DFT results

Formula; Space group; Case; Functional; Volume [Å³ per atom]; observed
Nb6C; P-31m; -; r²SCAN; 16.8; -
MgRh2Al; P4/mmm; -; PBEsol; 13.8; -
BaPbO2; C2/c; -; r2SCANh; 19.9; -
CaAuSn; Imm2; -; r²SCAN; 24.0; CaAuSn (Pnma): volume = 23.54 Å³/atom (diffraction)
ordered Ba0.5Ca0.5RhSi; P4mm; -; r2SCAN+rVV10; 23.6; -
WCoPt; Imm2; +2% uniaxial strain along [010]; PBEsol; 13.5; -
Zn3Ga2Se6; R3; -2% biaxial strain in the (10-10) plane; r²SCAN; 23.3; -
Ba3SiS4O; R3m; -; LDA; 26.3; -